Crystal; Space group; Case; experiment; Theory; Remark; Result
RbLiUBr6; P-31c; -; -; r2SCAN+U; -; m_e* (∥ ab) 18 mₑ
orthorhombic ScB3; Pmma, no. 51; -; -; DFT (r2SCAN); -; net magnetization 0.00 μ_B/atom
rhombohedral OsKF6; R-3, no. 148; -; -; DFT (r2SCAN); -; "mean Bader atomic volume of potassium 19.3 Å3; mean Bader atomic volume of osmium 10.3 Å3; mean Bader atomic volume of fluorine 14.6 Å3"
Sc2IrGa8; P4/mmm; -; -; DFT (r2SCAN); -; "modulus of rigidity (G) 43.0 GPa; Young's modulus of elasticity 112 GPa; Poisson's ratio ν 0.31; crystal density 7.47 g/cm^3; bulk modulus (K) 96.1 GPa; elastic anisotropy index Aᵁ 0.41"
Sc2O2Se; P-3m1; -; -; DFT (r2SCAN); -; "crystal density 4.66 g/cm^3; formation energy ΔE_cp relative to the most competing phases 11 meV atom⁻¹; cohesive energy 6.47 eV atom⁻¹"
triclinic MoN2F4; P-1, no. 2; -; -; r2SCAN+U+rVV10; -; "E_above_hull 70 meV atom⁻¹; crystal density 3.03 g/cm^3"
η-Hf3N2; -; partner: sapphire(0001), face: (0 0 1); -; r2SCAN+rVV10; -; r2SCAN+rVV10 work of adhesion W_ad with α-Al₂O₃(0001) 1.58 J/m²
Tm3B5O12; Pmna; -; -; DFT (r2SCAN); -; "Tm 5d orbital occupancy per atom 1.2; occupied Tm 5d band center relative to the valence band maximum -3.19 eV; B 2p orbital occupancy per atom 1.0; occupied B 2p band center relative to the valence band maximum -5.47 eV; O 2p orbital occupancy per atom 4.9; occupied O 2p band center relative to the valence band maximum -3.12 eV"
Al2Ti5C3 MAX phase; -; -; -; DFT (r2SCAN); -; "modulus of rigidity (G) 132 GPa; Young's modulus of elasticity 310 GPa; Poisson's ratio ν 0.17; crystal density 4.16 g/cm^3; bulk modulus (K) 159 GPa; elastic anisotropy index Aᵁ 0.03"
orthorhombic CrSr3N4; Pmn21, no. 31; -; -; r2SCAN shifted to the HSE06 gap; -; "theoretical absorption onset energy minus bandgap 0.22 eV; direct absorption onset at α = 10 μm⁻¹ 2.96 eV; absorption coefficient at 589 nm from direct transitions 0.00 per μm; theoretical maximum power conversion efficiency of a 0.5 μm thick solar cell from direct absorption 8.4 %"
monoclinic Mo4Lu2O15; P21/c, no. 14; phosphorus in an interstitial position; -; r2SCAN, against HSE06's band edges; -; "donor ionization energy 0.73 eV; acceptor level above the VBM 4.25 eV; distance of the deepest charge transition level from the closer band edge 2.34 eV"
titanium trialuminide (001) on top of cubic cadmium selenide (100); -; -; -; r2SCAN+rVV10; this method failed a lab check: work of separation; ideal work of separation (W_sep) 1.79 J/m²
monoclinic TiGa4O8; C2/m, no. 12; substitutional nickel on the gallium site, 4i position, fractional coordinates 0.24, 0, 0.64; -; r2SCAN with HSE06 band edges; further charges may be stable; PL FWHM (300 K, electron capture, initial charge 0) 0.68 eV
triclinic InPSe3S; P1, no. 1; -; -; r2SCAN+rVV10; -; formation energy per atom -0.38 eV atom⁻¹
beta-GaCo; -; (111) biaxial strain, ε = +0.75%; unstrained GaCo (Pm-3m): volume 11.98 Å³/atom (diffraction); hybrid DFT (HSE06); -; V/N 11.6 Å^3/atom
hexagonal AmCsSe2; P63/mmc, no. 194; -; -; r2SCAN+rVV10; -; "abs(m_spin) on Am (SOC) 5.79 μ_B; net spin magnetic moment including spin–orbit interaction 5.85 μB per formula unit"
Tl2Ce2USe6; C2/m; -; -; r2SCAN+rVV10; -; "electron density-of-states effective mass 15 mₑ; effective density of states in the conduction band at 300 K 1.4e+21 per cm³; E(next same-spin CB) − E(lowest CB) 0.15 eV; effective hole mass for density of states calculations 24 mₑ; 300 K effective density of valence-band states N_V 3e+21 per cm³; separation of the two highest valence bands in the VBM spin channel 0.01 eV"
MgZn2Ti3O8; C2/m; -; -; r2SCAN+U; -; net magnetization 0.00 μ_B/atom
monoclinic Na2FeAsO7C; P21/m, no. 11; -; -; r2SCAN+U; -; "As 4p orbital occupancy per atom 1.2; occupied As 4p band center relative to the valence band maximum -5.19 eV; O 2p orbital occupancy per atom 5.0; occupied O 2p band center relative to the valence band maximum -3.01 eV"
tetragonal Co3FeY2Si4; P-4m2, no. 115; -; -; DFT (r2SCAN); -; "minimum cobalt–silicon bond distance d_min 2.24 angstrom; minimum iron–silicon bond distance d_min 2.24 angstrom; minimum yttrium–silicon bond distance d_min 3.02 angstrom"
cubic SnHg6P4Cl6; P213, no. 198; -; -; DFT (r2SCAN); -; bulk modulus K 46 GPa
D023 Cu3Zn; I4/mmm; -; -; DFT (r2SCAN); -; "L* value 91; a* (CIELAB colour) 2; b* coordinate in CIELAB colour space 23; C* (CIELAB color) 23"
hexagonal KCs2Sb; P63/mmc, no. 194; temperature: 300; -; derived from AMSET without the carriers' screening of phonons (r2SCAN's bands fitted to HSE06's, with spin-orbit coupling), and from the phonons' Boltzmann equation (r2SCAN+rVV10); -; peak p-type ZT at 600 K with the lattice thermal conductivity scaled from 300 K 0.25
orthorhombic SnFeSe3; C222, no. 21; -; -; r2SCAN+rVV10; -; "largest local moment 3.23 μ_B; magnetization 0.00 T; energy by which FM order is favored over the best competing order -196 meV per magnetic atom"